Computed values

Q: What does r²SCAN+rVV10 give for TiHSeCl (R3m)?
A: The quadrupole coupling size (H) is 0.047 MHz, the highest NQR line (H) is 0.035 MHz, the field gradient Vzz (Se) is -6.22 ×10²¹ V/m², the field gradient's asymmetry (Se) is 0.00, the field gradient Vzz (Cl) is 2.51 ×10²¹ V/m² and the field gradient's asymmetry (Cl) is 0.00.

Q: What does r²SCAN+rVV10 give for the tetragonal MoSi2(110)/cubic ZnSe(110) interface?
A: The shortest distance across is 2.49 Å and the interface dipole is -0.622 eV.

Q: What does r²SCAN+rVV10 give for thallium silver gadolinium iodide (Tl2AgGdI6) (P-3)?
A: The energy above hull is 28 meV/atom, the cohesive energy is 3.05 eV/atom, the density is 5.93 g/cm³ and the formation energy with spin-orbit coupling is -0.919 eV/atom.

Task: estimate the r2SCAN meta-GGA result for molybdenum palladium germanide (MoPd2Ge3) (Pmc21).
Answer: mean Bader charge (Mo) 0.50 e, mean Bader charge (Pd) -0.40 e and mean Bader charge (Ge) 0.10 e

Q: What does r2SCAN meta-GGA give for tin sulfide (Sn4S5) (I4/m)?
A: The formation energy is -0.38 eV/atom.

Q: What does r²SCAN+rVV10 with HSE06 band edges give for S vacancy in Sb2SeS2 (Pnma) (site 4c at 0.36 0.25 0.77, in the growth that favours it most) (remark: By its imaginary polar vibration the perfect crystal would distort at 0 K, and these numbers are for the undistorted form)?
A: The formation energy with Fermi level at valence band top (charge +2) is 0.30 eV, the formation energy with Fermi level at valence band top (charge +1) is 0.59 eV, the formation energy with Fermi level at valence band top (charge 0) is 0.44 eV, the formation energy with Fermi level at valence band top (charge -1) is 1.12 eV and the formation energy with Fermi level at valence band top (charge -2) is 1.88 eV.

Task: estimate the r2SCAN meta-GGA result for Sr3Pt4Ga7 (C2/m).
Answer: calculated band gap with spin-orbit coupling 0.00 eV

Q: What does r2SCAN meta-GGA give for Cu3Zn2O5 (C2)?
A: The formation energy is -1.08 eV/atom.

Q: What does PBEsol + SOC give for calcium platinum copper silicide (Ca2Pt3CuSi4) (P-4m2)?
A: The plasma energy (a) is 5.3 eV and the plasma energy (c) is 2.5 eV.

Q: What does r²SCAN + SOC give for holes in Li6MoN4 (P42/nmc)?
A: The highest power factor over relaxation time (300 K) is 15 ×10¹⁰ W/(m K² s), the highest power factor over relaxation time (600 K) is 33 ×10¹⁰ W/(m K² s) and the highest power factor over relaxation time (900 K) is 45 ×10¹⁰ W/(m K² s).

Q: What does r2SCAN meta-GGA give for magnesium tin sulfide (Mg2SnS4) (P4122)?
A: The bulk over shear modulus is 2.39, the longitudinal sound speed is 5.73 km/s, the transverse sound speed is 2.97 km/s, the mean sound speed is 3.33 km/s, the Debye temperature is 356 K and the minimum lattice thermal conductivity is 0.84 W/(m K).

Task: estimate the vdW-DF-cx result for CaCuPN (P4/nmm).
Answer: formation energy -0.84 eV/atom

Task: estimate the PET-OMAD-S (machine-learned potential) result for rocksalt cadmium selenide.
Answer: shear modulus (Hill average) 30.33 GPa, Young's modulus (Hill average) 78.91 GPa, elastic constant C11 123.9 GPa, elastic constant C12 37.19 GPa, elastic constant C44 23.80 GPa and Poisson's ratio (Hill average) 0.301
Experimentally, CdSe (P63mc) has a shear modulus of 15 GPa (polycrystal, 298 K), a Young's modulus of 50 GPa and a Poisson's ratio of 0.38 (polycrystal, 295 K, from pulse-echo speeds of sound).

Q: What does r2SCAN meta-GGA give for gadolinium yttrium oxide (Gd3YO6) (R-3) (absolute temperature 600 K)?
A: The lattice thermal conductivity is 4.9 W/(m K), the isotopically pure lattice thermal conductivity is 4.9 W/(m K), the lattice thermal conductivity in 100 nm grains is 3.2 W/(m K), the lattice thermal diffusivity is 1.9 mm²/s, the isochoric heat capacity is 2.53 MJ/(m³ K) and the heat capacity weighted anharmonic linewidth percent of frequency is 3.8.

Task: estimate the r2SCAN meta-GGA result for ZnScGaO4 (R3m).
Answer: hole mass (in the ab plane) 1.6 m_e

Task: estimate the r2SCAN meta-GGA result for yttrium copper zinc germanide (YCuZnGe2) (I-4m2).
Answer: interband ε2 (3 eV) 15 and interband ε2 (5 eV) 9.8

Task: estimate the r²SCAN+rVV10 result for cesium silver niobium selenide (Cs2AgNbSe4) (Fddd) (remark: without LO-TO splitting).
Answer: highest zone-center phonon frequency 320 cm-1

Task: estimate the GAM result for the Ba-Ga-Sn compound Ba2Ga3Sn5 (P-4m2).
Answer: density of states within about 0.4 eV of the Fermi level 0.492 states/eV per atom

Q: What does r2SCAN meta-GGA give for La2Pt4GaP3 (P-4m2)?
A: The nearest neighbours (Pt–P) is 2.39 Å, the nearest neighbours (Pt–Ga) is 2.49 Å and the nearest neighbours (La–P) is 3.25 Å.

Q: What does r²SCAN+U+rVV10 give for potassium copper nickel bromide (K3Cu2NiBr9) (C2/m)?
A: The energy above hull is 61 meV/atom and the density is 4.20 g/cm³.

Q: What does r²SCAN+rVV10 give for Pu3SeI7 (P3m1)?
A: The site moments (Pu) is 4.81 μB and the site moments (Se) is -0.11 μB.

Q: What does r2SCAN meta-GGA give for the Pd-Cu-Bi compound Pd6CuBi (P4/mmm)?
A: The resistivity times mean free path along worst axis is 20.7 ×10⁻¹⁶ Ω m².

Task: estimate the PET-OMAD-S (machine-learned potential) result for Ag2ZnPbSe4 (I-4).
Answer: formation energy -0.22 eV/atom

Task: estimate the r²SCAN+rVV10 result for C11H20Cl3NO3 (P21).
Answer: energy above hull 174 meV/atom, cohesive energy 4.26 eV/atom and density 1.47 g/cm³

Task: estimate the r2SCAN meta-GGA result for Fe4Ni3 (P-1).
Answer: states at the Fermi level 0.69 per eV per atom

Task: estimate the r²SCAN+U result for CuMgP4O12 (C2/c).
Answer: net magnetic moment 0.06 μB/atom

Q: What does r2SCAN meta-GGA give for BaAlGeF (P4/nmm) (remark: may be too low, without LO-TO splitting)?
A: The highest phonon frequency is 335 cm-1.

Task: estimate the HSE06 + SOC result for barium lanthanum copper selenide (BaLaCuSe3) (Cmcm).
Answer: undoped Seebeck coefficient (900 K) -445 μV/K

Task: estimate the r2SCAN meta-GGA result for the Mn-Rh-Ir compound Mn2RhIr (I4/mmm).
Answer: absorption of a small sphere in water (400 to 700 nm) 6.8 μm²/μm³ and absorption of a small sphere in water (700 to 1350 nm) 3.3 μm²/μm³

Task: estimate the r2SCAN meta-GGA result for lanthanum zirconium sulfide (La2ZrS5) (Pnma) (absolute temperature 600 K).
Answer: lattice thermal conductivity within one 100 nm grain (a) 0.82 W/(m K), lattice thermal conductivity within one 100 nm grain (b) 1.3 W/(m K) and lattice thermal conductivity within one 100 nm grain (c) 1.0 W/(m K)

Q: What does r2SCAN meta-GGA give for MAB phase manganese aluminum boride (absolute temperature 300 K) (remark: metallic, and in good metals electrons carry most of the heat; the lattice part leaves out scattering by electrons, so may be too high)?
A: The lattice thermal conductivity (a) is 43 W/(m K), the lattice thermal conductivity (b) is 31 W/(m K) and the lattice thermal conductivity (c) is 31 W/(m K).

Q: What does r2SCAN meta-GGA give for Ra2AuO4 (I4/mmm)?
A: The net magnetic moment is 0.00 μB/atom.